Simulation summary

We ran GGA-PBE on Heusler MgNi2Sn (compare: unasked) and found that its PBE-optimized volume is 14.76 A^3/atom and its energy of formation calculated with the PBE functional is -0.267 eV per atom. In experiments on MgNi2Sn (Fm-3m), the volume is 14.17 Å³/atom (diffraction).
We ran GGA-PBE on UMnSbN (P4/nmm) (compare: mixture) and found that its PBE-optimized volume is 17.99 A^3/atom, its energy of formation calculated with the PBE functional is -0.649 eV per atom and its highest PBE-calculated magnetic moment on any atom is 3.07 μ_B.